Computed values

| crystal | symmetry | system | theory | remark | result | experiment |
|---|---|---|---|---|---|---|
| ISbSr2 | #166 | - | PET-OMAD-S (machine-learned potential) | - | lowest optical phonon at the zone centre (negative if imaginary) 51.33 cm⁻¹; mean linear thermal expansion coefficient at 300 K 34.10 10⁻⁶/K; thermal expansion coefficient across the c axis at 300 K 26.62 10⁻⁶/K; thermal expansion coefficient along the c axis at 300 K 49.05 10⁻⁶/K; mean Grüneisen parameter at 300 K 1.991; heat capacity at constant pressure at 300 K 104.12 J/(mol K) | - |
| InNiPd4 | #65 | - | PBEsol+DMFT | - | electronic heat capacity coefficient γ 31.584 mJ/(mol K²) | - |
| Cu2SSe2Sn | #36 | - | r²SCAN | - | energy above hull 40 meV/atom; cohesive energy 3.52 eV/atom; states at Fermi level 0.006 per eV per atom; unenhanced Sommerfeld coefficient 0.078 mJ/(mol K²); density 5.44 g/cm³; formation energy with spin-orbit coupling -0.344 eV/atom | - |
| As2FeLa | #51 | - | r²SCAN | - | energy above hull 40 meV/atom; cohesive energy 4.52 eV/atom; states at Fermi level 0.34 per eV per atom; unenhanced Sommerfeld coefficient 3.24 mJ/(mol K²); density 6.76 g/cm³ | - |
| GeO8Si2Sn | #35 | - | GGA-PBEsol | - | lowest optical phonon at the zone centre (negative if imaginary) 164.6 cm⁻¹; mean electronic relative permittivity 3.991; mean linear thermal expansion coefficient at 300 K 5.066 10⁻⁶/K; mean Grüneisen parameter at 300 K 1.231; heat capacity at constant pressure at 300 K 198.2 J/(mol K); entropy at 298.15 K 150.1 J/(mol K) | - |
| CrMn4Ti3 | #123 | - | r²SCAN | - | energy above hull 15 meV/atom; cohesive energy 3.91 eV/atom; states at Fermi level 0.76 per eV per atom; unenhanced Sommerfeld coefficient 14.32 mJ/(mol K²); density 6.25 g/cm³ | - |
| Sr3Ga3Al2 | Pnma | - | r²SCAN | - | energy above hull 35 meV/atom; cohesive energy 3.08 eV/atom; states at Fermi level 0.42 per eV per atom; unenhanced Sommerfeld coefficient 7.92 mJ/(mol K²); density 4.15 g/cm³ | - |
| I3La3Sb | #214 | - | r2SCAN, harmonic | - | ratio of the lowest phonon gap's upper edge to its lower (1 if there is no gap) by r2SCAN 1.29; zero-point energy by r2SCAN 16.7 meV per atom; vibrational entropy at 298 K by r2SCAN 343.0 J/(mol K) | - |
| Hf4Ta2Al3C3 | C2/c | - | r²SCAN | - | energy above hull 13 meV/atom; cohesive energy 6.99 eV/atom; states at Fermi level 0.28 per eV per atom; unenhanced Sommerfeld coefficient 7.8 mJ/(mol K²); density 10.56 g/cm³; formation energy with spin-orbit coupling -0.742 eV/atom | - |
| La8SiAs3Te4 | R-3m | - | r2SCAN+rVV10 | - | energy above hull 0.0 meV/atom; cohesive energy 5.40 eV/atom; states at Fermi level 0.42 per eV per atom; unenhanced Sommerfeld coefficient 15.7 mJ/(mol K²); density 6.14 g/cm³; formation energy with spin-orbit coupling -1.781 eV/atom | - |
| NiPtSn2 | #99 | - | PBEsol+DMFT | - | electronic heat capacity coefficient γ 3.844 mJ/(mol K²) | - |
| Co3IrNi2Ru2 | #47 | +0.75% biaxial strain in the (001) plane | PBEsol+DMFT | - | electronic heat capacity coefficient γ 87.60 mJ/(mol K²) | - |
| CaCoOS | P63mc | - | r²SCAN | - | vibrational entropy (50 K) 6.8 J/(mol K); vibrational entropy (100 K) 26.8 J/(mol K); vibrational entropy (200 K) 67.6 J/(mol K); vibrational entropy (298 K) 99.6 J/(mol K); vibrational entropy (600 K) 164.0 J/(mol K); vibrational entropy (1000 K) 213.6 J/(mol K) | - |
| Au2GaZn | #123 | - | r²SCAN | - | energy above hull 109 meV/atom; cohesive energy 2.91 eV/atom; states at Fermi level 0.26 per eV per atom; unenhanced Sommerfeld coefficient 2.44 mJ/(mol K²); density 13.33 g/cm³; formation energy with spin-orbit coupling -0.121 eV/atom | - |
| Co2EuGa3 | #63 | - | r²SCAN | - | energy above hull 3 meV/atom; cohesive energy 3.74 eV/atom; states at Fermi level 0.63 per eV per atom; unenhanced Sommerfeld coefficient 8.94 mJ/(mol K²); density 7.94 g/cm³ | - |
| ordered Mg0.25Zn0.75Se | #121 | element: Mg | r2SCAN+rVV10, harmonic | - | ratio of the lowest phonon gap's upper edge to its lower (1 if there is no gap) by r2SCAN 1.21; zero-point energy by r2SCAN 30.7 meV per atom; vibrational entropy at 298 K by r2SCAN 70.0 J/(mol K); mean frequency of Mg's vibrations by r2SCAN 260 cm⁻¹; mean force constant of Mg by r2SCAN with dispersion forces 107 N/m; root-mean-square displacement of Mg along one axis at 0 K by r2SCAN 0.0593 Å | - |
| EuPd2Sb2 | #129 | - | r²SCAN | - | energy above hull 0.0 meV/atom; cohesive energy 3.94 eV/atom; states at Fermi level 0.54 per eV per atom; unenhanced Sommerfeld coefficient 6.40 mJ/(mol K²); density 8.81 g/cm³; formation energy with spin-orbit coupling -0.837 eV/atom | - |
| chalcostibite copper antimony disulfide (CuSbS2) | - | - | r2SCAN+rVV10 | - | vibrational entropy (50 K) 19.6 J/(mol K); vibrational entropy (100 K) 51.2 J/(mol K); vibrational entropy (200 K) 102.0 J/(mol K); vibrational entropy (298 K) 137.6 J/(mol K); vibrational entropy (600 K) 204.4 J/(mol K); vibrational entropy (1000 K) 254.8 J/(mol K) | standard entropy = 147.5 J/(mol K) (298 K, EMF with a Cu+ solid electrolyte) |
| Am2O3Ti | #71 | - | r2SCAN+U | - | energy above hull 38 meV/atom; states at Fermi level 0.25 per eV per atom; unenhanced Sommerfeld coefficient 3.48 mJ/(mol K²); density 10.92 g/cm³; formation energy with spin-orbit coupling -2.790 eV/atom | - |
| Ca5Mg4 | #12 | - | r²SCAN | - | energy above hull 47 meV/atom; cohesive energy 1.96 eV/atom; states at Fermi level 0.88 per eV per atom; unenhanced Sommerfeld coefficient 18.72 mJ/(mol K²); density 1.67 g/cm³ | - |
| C2Pr2Re | #62 | - | r²SCAN | 4f levels left out | energy above hull 0.0 meV/atom; states at Fermi level 0.39 per eV per atom; unenhanced Sommerfeld coefficient 4.55 mJ/(mol K²); density 8.70 g/cm³; formation energy with spin-orbit coupling -0.344 eV/atom | - |
| hcp Pb | P63/mmc | started as C2/m | GGA-PBEsol | - | lowest optical phonon at the zone centre (negative if imaginary) 27.32 cm⁻¹; mean linear thermal expansion coefficient at 300 K 25.34 10⁻⁶/K; thermal expansion coefficient across the c axis at 300 K 25.89 10⁻⁶/K; thermal expansion coefficient along the c axis at 300 K 24.24 10⁻⁶/K; mean Grüneisen parameter at 300 K 2.607; heat capacity at constant pressure at 300 K 26.68 J/(mol K) | Pb (Fm-3m): linear thermal expansion coefficient = 30 10⁻⁶/K, Grüneisen parameter = 2.65 (298 K, from compiled expansion), heat capacity = 26.44 J/(mol K) (298.15 K); Pb (fcc, Fm-3m): linear thermal expansion coefficient = 29.4 10⁻⁶/K (room temperature or 0-100 C mean), linear thermal expansion coefficient = 29.3 10⁻⁶/K (293 K) |
| In3Rh2Zr3 | #189 | - | PBEsol+DMFT | - | electronic heat capacity coefficient γ 7.984 mJ/(mol K²) | - |
| Ag6Ca5Sr | #10 | - | r²SCAN | - | energy above hull 41 meV/atom; cohesive energy 2.72 eV/atom; states at Fermi level 0.81 per eV per atom; unenhanced Sommerfeld coefficient 22.9 mJ/(mol K²); density 5.02 g/cm³ | - |
| KNaTe | #62 | - | r2SCAN+rVV10 | - | vibrational entropy (50 K) 21.6 J/(mol K); vibrational entropy (100 K) 55.8 J/(mol K); vibrational entropy (200 K) 101.7 J/(mol K); vibrational entropy (298 K) 130.5 J/(mol K); vibrational entropy (600 K) 182.1 J/(mol K); vibrational entropy (1000 K) 219.9 J/(mol K) | - |
| FeSi2Zr2 | #12 | - | PBEsol+DMFT | - | electronic heat capacity coefficient γ 7.300 mJ/(mol K²) | - |
| B6MgSc2 | #191 | - | r²SCAN | - | energy above hull 0.0 meV/atom; cohesive energy 5.88 eV/atom; states at Fermi level 0.18 per eV per atom; unenhanced Sommerfeld coefficient 3.78 mJ/(mol K²); density 3.34 g/cm³ | - |
| O4SbSn | #65 | - | r²SCAN | - | isochoric heat capacity (50 K) 18.6 J/(mol K); isochoric heat capacity (100 K) 50.4 J/(mol K); isochoric heat capacity (200 K) 94.8 J/(mol K); isochoric heat capacity (298 K) 117.6 J/(mol K); isochoric heat capacity (600 K) 139.8 J/(mol K); isochoric heat capacity (1000 K) 145.8 J/(mol K) | - |
| Ir4NiP3Y2 | #115 | - | r²SCAN | - | energy above hull 39 meV/atom; cohesive energy 6.16 eV/atom; states at Fermi level 0.29 per eV per atom; unenhanced Sommerfeld coefficient 6.9 mJ/(mol K²); density 11.48 g/cm³; formation energy with spin-orbit coupling -0.995 eV/atom | - |
| Bi4Mg2Sr3 | #12 | - | r2SCAN+rVV10 | - | energy above hull 98 meV/atom; cohesive energy 2.96 eV/atom; states at Fermi level 0.59 per eV per atom; unenhanced Sommerfeld coefficient 12.51 mJ/(mol K²); density 6.39 g/cm³; formation energy with spin-orbit coupling -0.777 eV/atom | - |
| Al2OZr3 | #213 | - | r²SCAN | - | energy above hull 4 meV/atom; cohesive energy 5.84 eV/atom; states at Fermi level 0.30 per eV per atom; unenhanced Sommerfeld coefficient 4.32 mJ/(mol K²); density 5.71 g/cm³ | - |
| B4FeIr4Y2 | #69 | - | r²SCAN | - | energy above hull 54 meV/atom; cohesive energy 6.72 eV/atom; states at Fermi level 0.17 per eV per atom; unenhanced Sommerfeld coefficient 4.4 mJ/(mol K²); density 12.01 g/cm³; formation energy with spin-orbit coupling -0.699 eV/atom | - |